compound	symmetry	case	observed	functional	remark	result
zinc-blende InP	-	under uniaxial strain of +1.2% in the [110] direction	unstrained InP (F-43m): volume = 25.27 Å³/atom (diffraction)	GFN1-xTB (tight binding)	-	cell volume per atom 27 Å3/atom
LuAuTe2	Pna2_1	-	-	r2SCAN+rVV10	-	net magnetization 0.0 Bohr magnetons per atom
BaTh2P3	P-3m1	-	-	r2SCAN+rVV10, for the best-conducting or the mean polarisation	-	lowest plasmon excitation energy (polarization-averaged or polarized along the best-conducting direction) 1.07 eV
Ag2Sn2Te3	R-3m	-	-	r2SCAN+rVV10	-	heat of formation -0.2 eV/atom
NaLiCuSb	F-43m	-	-	DFT (r2SCAN)	-	calculated E_gap 0.9 eV
RuCoNiSi6	P3m1	uniaxial ε_[11-20] = +2%, ε⊥ = 0	-	DFT-PBE	-	D(E) averaged from about 0.2 eV below to about 0.2 eV above EF 0.380 states/eV per atom; ΔE vs. the undeformed cell 3.769 meV atom⁻¹; uniaxial stress (tension positive) 4.541 GPa
CoTiCl5	C2/m	-	-	r2SCAN+U	-	calculated minimum direct band gap 2.08 eV
GaAs, doped with 10^16 cm⁻³ Zn, grown at 850 °C with anion share 0.45	-	-	-	r2SCAN	in holes, at the solubility limit	log10 doping limit (cm⁻³) 20.60
Nb4Co2C	Fd-3m	-	-	DFT (r2SCAN)	-	highest magnetic moment on any atom 1.52 Bohr magnetons; μ0M 0.42 T; Fermi-level spin polarization magnitude 40 %; energy advantage of parallel spin alignment over the best alternative arrangement 38 meV per magnetic atom
Rb2VF4	I4/mmm	-	-	r2SCAN+U	-	highest magnetic moment on any atom 2.27 Bohr magnetons; μ0M 0.00 T; energy advantage of parallel spin alignment over the best alternative arrangement -22 meV per magnetic atom
cristobalite-type PON	I2_12_12_1	temperature: 300	-	Boltzmann equation in PET-MAD, on a structure that the potential relaxed and DFT didn't	-	Tr(κL)/3 at 300 K (BTE, ML interatomic potential) 50.35 W/mK; κph at 300 K along the most thermally conductive direction, from the BTE using a machine learning potential (MLP) 55.84 W/mK; phonon thermal conductivity κph in the direction where it is lowest, from the Boltzmann equation with an ML potential at 300 K 45.47 W/mK; highest-to-lowest directional ratio of lattice thermal conductivity κl at 300 K obtained by solving the BTE with a machine learning potential (MLP) 1.23; orientation-averaged phonon thermal conductivity at 300 K excluding phonon-isotope scattering (BTE with MLIP force constants) 50.41 W/mK; mode-averaged relative phonon linewidth ⟨Γ/ω⟩ (MLFF + BTE, 300 K) 0.7 %
InTi4N3	R-3m	-	-	DFT (r2SCAN)	-	heat of formation -1.6 eV/atom
Na2CO3	P6_3/mmc	-	-	hybrid DFT (HSE06)	-	high-frequency relative permittivity 2.14; frequency of the lowest Γ-point optical mode -138 cm-1; maximum phonon frequency ω_max at Γ (with NAC) 1615 cm-1
HfBCl	P-3m1	-	-	r2SCAN+rVV10	-	net magnetization 0.0 Bohr magnetons per atom
Ba3Rh(CN)3	P6_3/m	temperature: 300	-	DFT (r2SCAN)	-	largest principal value of the r2SCAN BTE lattice thermal conductivity tensor at 300 K 2.62 W/mK; lowest directional κL at 300 K (r2SCAN) 1.43 W/mK; maximum-to-minimum directional phonon thermal conductivity ratio at 300 K from the r²SCAN functional 1.8; average lattice thermal conductivity κL at 300 K without isotope scattering (Boltzmann transport equation, r2SCAN) 1.83 W/mK; average frequency-normalised phonon broadening at 300 K at the r2SCAN level 5.0 %; r2SCAN BTE coherent share of κ_lat at 300 K 11 %
Na6MgSeS3	Cmc21	-	-	DFT (r2SCAN)	-	ρ 2.23 g cm⁻³; E_hull (compound itself excluded from the hull) 7 meV atom⁻¹; E_coh 3.12 eV/atom
NaMgAs	P4/nmm	-	-	HSE06, of the electrons alone, at long wavelengths	-	linear birefringence 0.268; refr. index 2.610
beta-SnS	Cmcm	-	SnS (orthorhombic layered Pmcn, Pnma): smallest direct gap = 1.29 eV (300 K, polarised photoluminescence)	vdW-DF3-opt2	-	calculated minimum direct band gap 0.60 eV
Ca2ScVO6	P2_1/c	-	-	DFT (r2SCAN)	-	calculated E_gap 2.1 eV
rock-salt NaBr	Fm-3m	under uniaxial strain of -2% in the [001] direction	unstrained NaBr (Fm-3m): volume = 26.65 Å³/atom (305 K, diffraction)	r2SCAN+D3(BJ)	-	cell volume per atom 25 Å3/atom
Ni4Hf4S11	P-3m1	-	-	DFT (r2SCAN)	-	heat of formation -1.3 eV/atom
ordered Ba0.5Sr0.5Bi	Pmma	-	-	r2SCAN, for the best-conducting or the mean polarisation	above a zero of ε1 at 3.05 eV that is too damped to count	lowest plasmon excitation energy (polarization-averaged or polarized along the best-conducting direction) 5.51 eV
tetragonal LaOCl	P4/nmm	-	-	r2SCAN+rVV10	-	net magnetization 0.0 Bohr magnetons per atom
ordered WS1.5Se0.5	Cm	2D slab, 3 layers thick	-	PET-MAD-S 1.6+D3(BJ) (machine-learned potential)	-	energy of cleavage 0.6 J/m²
B2AsN	P-4m2	-	-	DFT-PBE	-	VRH shear modulus G 167.9 GPa; VRH Young's modulus 390.6 GPa; highest Gamma-point phonon wavenumber of the calculated cell 940.0 cm-1; mixing enthalpy with respect to F-43m BN and F-43m BAs 724.9 meV atom⁻¹; Poisson's ratio (Hill) 0.163; longitudinal sound velocity vl (polycrystalline) 9.385 km s⁻¹
Hf2VF10	Pmmm	-	-	r2SCAN+U	-	highest magnetic moment on any atom 2.24 Bohr magnetons; μ0M 0.00 T; energy advantage of parallel spin alignment over the best alternative arrangement -20 meV per magnetic atom
Ba3UN4	Fmm2	-	-	r2SCAN+rVV10	-	ρ 7.15 g cm⁻³; E_hull (compound itself excluded from the hull) -30 meV atom⁻¹; E_coh 5.14 eV/atom
wurtzite MgSe	P63mc	+2% biaxial strain in the (0001) plane	-	DFT-PBEsol	-	lowest ω_opt(Γ) (< 0 if imaginary) 58.07 cm-1; directionally averaged lattice thermal conductivity κL at 300 K 17.68 W/mK; 300 K lattice thermal conductivity (LTC) transverse to the c axis 16.77 W/mK; lattice thermal conductivity κL along c at 300 K 19.48 W/mK; mean phonon thermal conductivity κph at 300 K, excluding phonon-isotope scattering 18.95 W/mK
double perovskite Ba2MgWO6	Fm-3m	-	-	DFT-PBEsol	-	lowest ω_opt(Γ) (< 0 if imaginary) 118.6 cm-1; directionally averaged lattice thermal conductivity κL at 300 K 6.303 W/mK; mean phonon thermal conductivity κph at 300 K, excluding phonon-isotope scattering 6.367 W/mK
LiRhIn2	Fm-3m	-	-	DFT-PBEsol	-	C44 72.44 GPa; Poisson's ratio (Hill) 0.322; longitudinal sound velocity vl (polycrystalline) 4.358 km s⁻¹; transverse wave speed cT in a polycrystalline solid 2.233 km s⁻¹; θD from elastic constants 292.0 K
Na5YW4O16	I4_1/a	temperature: 300	-	Boltzmann equation in r2SCAN	-	r2SCAN Boltzmann-transport lattice thermal conductivity anisotropy (highest/lowest direction) at 300 K 1.18; average frequency-normalised phonon broadening at 300 K at the r2SCAN level 4.2 %; relative coherence contribution to the lattice thermal conductivity at 300 K (r2SCAN) 47 %
Sc2SCl2	P-3m1	-	-	r2SCAN+rVV10	-	ρ 3.11 g cm⁻³; E_hull (compound itself excluded from the hull) -20 meV atom⁻¹; E_coh 5.11 eV/atom; total DOS at the Fermi energy 0.41 per eV per atom